1. AuFHgSe [P21/m]: r2SCAN cell volume per atom 22.9 Å³ per atom
2. HgSe2Zn [P-4m2]: LDA cell volume per atom 24.5 Å³ per atom
3. H2O6P2Zr [P-3m1]: LDA cell volume per atom 12.1 Å³ per atom; vs observed: volume 12.89 Å³/atom (diffraction)
4. Cr2Zr [Cmcm]: r2SCAN cell volume per atom 16.6 Å³ per atom; vs observed: Cr2Zr (Fd-3m): volume 15.65 Å³/atom (diffraction)
5. In2MgNi [Cmcm]: r2SCAN cell volume per atom 19.1 Å³ per atom
6. Ag2AlLaPb [I4mm], I4mm configuration, 50% heteroatomic pairs: PET-MAD-S 1.6 (machine-learned potential) cell volume per atom 23.4 Å³ per atom
7. CoCuRu2W4 [Amm2], [001] axis strained uniaxially by -2%: MACE-MPA-0 (machine-learned potential) cell volume per atom 14.2 Å³ per atom
8. Cl6MnRbV [C2]: r²SCAN+U+rVV10 cell volume per atom 28.3 Å³ per atom
9. Ge2U [Cmmm]: PET-OMat-S (machine-learned potential) cell volume per atom 20.3 Å³ per atom
10. Al2As3In [Imm2], under 1 GPa: LDA cell volume per atom 23.7 Å³ per atom
11. Sr2PtZn3Ge4 [P-4m2]: r2SCAN cell volume per atom 20.1 Å³ per atom
12. AcLi3P2 [P-3m1]: SCAN+rVV10 cell volume per atom 18.7 Å³ per atom
13. AgBa2Pd2 [C2/c]: HSE12 cell volume per atom 27.4 Å³ per atom
14. NiPtV [P-6m2]: HSE06 cell volume per atom 12.7 Å³ per atom
15. As4Ga3In3N2 [P3m1]: PET-MAD-S 1.6 (machine-learned potential) cell volume per atom 21.0 Å³ per atom
16. Bi2CoCrO6 [R3]: r²SCAN+U cell volume per atom 11.6 Å³ per atom